Computed values

Crystal	Space group	Case	lab value	Method	Volume [Å³/atom]
F5InMg	Immm	-	-	HSE06	13.8
GaNi2Ti2	Immm	-	-	r2SCAN	13.8
Cl9Cs3Pu2	R-3c	-	-	r²SCAN+U	34.0
CoIrO8Sb2	P-1	+0.75% biaxial strain parallel to (010)	-	PBEsol	11.3
O7TeThW	P2_1/c	-	volume 13.47 Å³/atom (293 K, diffraction)	r2SCAN	13.6
B2 OSr	-	pressurized to 5 GPa	OSr (Fm-3m) at ambient pressure: volume 17.18 Å³/atom (diffraction)	r²SCANh	14.3
Al3Cu2	I4/mmm	-	-	PBEsol	13.8
AgCl4In	I-4	pressurized to 3 GPa	-	PET-MAD-S 1.6+D3(BJ) (machine-learned potential)	24.5
Mg5Se6Sr	C2/m	-	-	PBEsol	21.8
C3GeSi3Sn	Amm2	-	-	BEEF-vdW	14.3
Ho4NiRh3	Pmmm	-	-	r2SCAN	19.1
MnSn4Zn	I4/mcm	-	-	r2SCAN	22.3